Computed values

Compound, Space group, Case, Theory, Remark, Calculated energy band gap [eV], lab value
zinc-blende ZnSe, F-43m, -1% biaxial strain in the (001) plane, PBE0@PBE, -, 3.1, unstrained ZnSe (F-43m): band gap = 2.8 eV (bulk)
Ba2Ni2Br, P-6m2, -, DFT (r2SCAN), -, 0.0, -
C2N4S2, No. 12, -, HSE06+D3, -, 3.0, -
AgCs2I3, No. 62, -, HSEsol, -, 3.7, -
spinel CdGa2O4, -, +1% strain applied along the [110] axis, DFT (LDA), "doubtful: the k-points may have missed a band edge, or a crossing of bands", 1.4, "unstrained CdGa2O4 (Fd-3m): band gap = 3.5 eV (powder, diffuse reflectance)"
Rb2Te2, No. 71, -, hybrid DFT (HSE06), -, 0.8, -
Al3Pt2, No. 164, "+1% uniaxial deformation along [0001], cell otherwise fixed", DFT-PBE, -, 0.0, -
AsK3O3, No. 198, -, DFT (r2SCAN), -, 4.1, -
CuS2Ta, No. 186, -, DFT-PBE, -, 0.0, -
CsCl-type KH, Pm-3m, -, hybrid DFT (HSE06), -, 3.2, -
F3KZn fluoroperovskite, -, -0.8% strain applied along the [001] axis, GW (G0W0 from PBE), "doubtful: the step to a band edge, which was taken from another method's bands, may not hold here", 7.0, -
Ba2F6Sr, No. 164, -, hybrid DFT (HSE06), -, 8.7, -
BiInTl, No. 194, -, DFT (r2SCAN), -, 0.0, -
Be2MgN2, No. 164, -0.5% strain applied along the [0001] axis, DFT-PBEsol, -, 4.0, -
HgSc2Se4, No. 227, -, hybrid DFT (HSE06), -, 0.5, -
Cd2TlAsTe, P3m1, -, r²SCANh, -, 0.9, -
C2SiZr, No. 160, pressure: 20 GPa, DFT (LDA), -, 0.8, -
Br3Cu2Rb, No. 63, -, HSEsol, -, 3.3, -
F2H4KNa5, No. 164, -, hybrid DFT (HSE06), -, 4.8, -
hexagonal close-packed Tl, -, pressure: 0.5 GPa, DFT-PBE, -, 0.0, "Tl (P63/mmc) at ambient pressure: band gap = 0 eV (a metal, no gap)"
PtS, No. 131, -, DFT-PBEsol, -, 0.5, "optical gap = 0.8 eV (tetragonal, B17, polycrystal)"
GeHfTe, No. 129, -, hybrid DFT (HSE06), -, 0.0, -
AsCsRb2, No. 225, -, r²SCAN+rVV10, -, 1.3, -
TlSbF4, P21/m, -, hybrid DFT (HSE06), -, 5.3, -